Computed values

We ran PBEsol+DMFT on the (10-10) facet of Rh5Co (space group P-3m1) (6.9 Å film) and found that its Sommerfeld constant is 50.964 mJ/(mol K²). Measurements on SrMoO3 (Imma) find a Sommerfeld coefficient of 7.9 mJ/(mol K²) (roughly, from the heat capacity, on single crystals). We ran PBEsol+DMFT on strontium molybdate(IV) (SrMoO3) (space group Imma) (-0.8% biaxial strain in the (001) plane) and found that its Sommerfeld constant is 6.375 mJ/(mol K²). When W2TiSiC4 (space group P3m1) (-1% biaxial strain in the (0001) plane) is calculated with PBEsol+DMFT, the Sommerfeld constant is 10.208 mJ/(mol K²). We ran PBEsol+DMFT on Zr2TiGa2 (space group P4/mbm) and found that its Sommerfeld constant is 26.535 mJ/(mol K²). When TaNbWMo (space group P4/nmm) is calculated with PBEsol+DMFT, the Sommerfeld constant is 5.680 mJ/(mol K²). When CoNiAs (space group P-62m) is calculated with PBEsol+DMFT, the Sommerfeld constant is 8.094 mJ/(mol K²). Experiment gives unstrained NbS2 (phase not stated) a Sommerfeld coefficient of 10.71 mJ/(mol K²). We ran PBEsol+DMFT on NbS2 (space group R-3m) (-1.2% biaxial strain in the (0001) plane) and found that its Sommerfeld constant is 4.668 mJ/(mol K²). We ran PBEsol+DMFT on Pd2Se3 (space group R-3m) and found that its Sommerfeld constant is 3.965 mJ/(mol K²). We ran PBEsol+DMFT on HfVSe2Te2 (space group P-6m2) and found that its Sommerfeld constant is 26.496 mJ/(mol K²). We ran PBEsol+DMFT on Co5Si (space group P2/m) and found that its Sommerfeld constant is 55.164 mJ/(mol K²). When Ta2Zr3VN6 (space group P-6m2) is calculated with PBEsol+DMFT, the Sommerfeld constant is 16.61 mJ/(mol K²). We ran PBEsol+DMFT on W3VSe8 (space group P-6m2) (+1.6% biaxial strain in the (10-10) plane, other dimensions held) and found that its Sommerfeld constant is 15.74 mJ/(mol K²).